DFT results

Calculations on cubic perovskite potassium tantalum oxide with r2SCAN+rVV10 yield a ΔEf of -2.98 eV per atom. Experimentally, it has a formation enthalpy of -1408 kJ/mol, or -2.919 eV/atom (perovskite, powder, calorimetry).
With r2SCAN, we obtain for Na2CdS2 (Ibam) a magnetic moment per atom of 0.00 μB per atom.
Calculations on Ac2Ti3O9 (Cmmm, No. 65) with r2SCAN (remark: the crystal is unstable) yield a driving force (−ΔE) for reaction with solid Si of 1.26 eV per Si atom.
With r2SCAN, we obtain for YFeNi (Imma, No. 74) a calculated density of 7.00 g/cm3, a formation energy ΔEcp relative to the most competing phases of 99 meV atom⁻¹, a cohesive energy per atom of 4.63 eV per atom and a D(EF) of 0.73 per eV per atom.